| Formula | Symmetry | Case | observed | Theory | Remark | Volume per atom [Å3/atom] |
|---|---|---|---|---|---|---|
| CaAu6Sn | P-1 | - | - | r2SCAN | - | 20.4 |
| Cs$_2$PdIrO$_6$ | No. 164 | - | - | r2SCAN | - | 18.5 |
| Sr$_4$VMoO$_8$ | No. 12 | - | - | r2SCAN+U | - | 13.8 |
| ordered Mg$_{0.5}$Zn$_{0.5}$Se | No. 31 | - | - | PBEsol | doubtful: it relaxed to a cell whose proportions differ from the given one's by over 8% | 24.2 |
| Pb | No. 139 | - | Pb (Fm-3m): volume 30.32 Å³/atom (diffraction) | PBEsol | - | 30.0 |
| Ca$_2$LaZn$_2$ | No. 127 | - | - | r2SCAN | - | 28.8 |
| AgCu(SeO$_4$)$_2$ | No. 2 | - | - | r2SCAN | - | 13.3 |
| Ba$_3$Zn$_4$Si$_2$ | No. 12 | - | - | r2SCAN | - | 27.4 |
| ordered In$_{0.5}$Al$_{0.5}$N | No. 33 | - | - | r2SCAN | - | 12.7 |
| GeH$_3$SCl$_3$ | No. 8 | - | - | r2SCAN+rVV10 | - | 19.6 |
| Cs3Hg6Bi | R3m | - | - | r2SCAN+rVV10 | - | 37.2 |
| Ca2HfTiO6 | P4/mcc | - | - | MACE-MPA-0+D3(BJ) (machine-learned potential) | - | 12.1 |
| Mo2W2PdPt7 | Pmm2 | +1.5% biaxial strain in the (001) plane | - | PET-OMat-S (machine-learned potential) | - | 15.7 |
| ilmenite-type MgGeO3 | R-3 | -0.5% uniaxial strain along [0001] | unstrained MgGeO3 (R-3): volume 9.67 Å³/atom (diffraction) | rigid-ion Morse (force field) | - | 9.9 |
| GeReO4 | Cmmm | - | - | r2SCAN | - | 10.3 |
| Ca2Ir2Zn3Al | Cm | - | - | r2SCAN | - | 19.3 |
| Pd2AuSn2 | P-3m1 | - | - | AM05 | - | 19.3 |
| zircon-type LuVO$_4$ | No. 141 | (001) biaxial strain, ε = +1.6% | unstrained LuVO4 (I41/amd): volume 12.80 Å³/atom (298 K, diffraction) | HSE06 | - | 13.1 |
| CdGa2GeN4 | I-42m | - | - | r2SCAN | - | 12.2 |
| In2MoN4 | Fd-3m | - | - | r2SCAN+rVV10 | - | 12.7 |
| Ba$_2$AgAuSb$_2$ | No. 7 | -0.5% [100] uniaxial strain | - | HISS | - | 31.5 |
| SnGe3P4 | C2/m | - | - | r2SCAN+D3(BJ) | - | 22.8 |
| MgPd$_5$Zn$_6$ | No. 71 | - | - | r2SCAN | - | 14.3 |
| PbSbF7 | P-1 | - | - | r2SCAN | - | 14.1 |
| ScRh$_2$IrB | No. 123 | - | - | r2SCAN | - | 13.8 |
| Nb$_2$S | No. 129 | - | - | r2SCAN | - | 17.6 |
| WPd6Pt | Amm2 | - | - | r2SCAN | - | 14.9 |
| AgZnAuSiTe$_4$ | No. 82 | - | - | r2SCAN | - | 29.5 |
| K2Hf2O5 | C2/m | - | - | SCAN+rVV10 | - | 17.5 |
| GaPbIO$_6$ | No. 149 | - | - | r2SCAN+rVV10 | - | 13.6 |
| Sc$_4$Ga$_6$Al$_7$ | No. 229 | - | - | r2SCAN | - | 17.4 |
| NaMgAs | No. 216 | - | NaMgAs (P4/nmm): volume 23.26 Å³/atom (diffraction) | r2SCAN | - | 22.8 |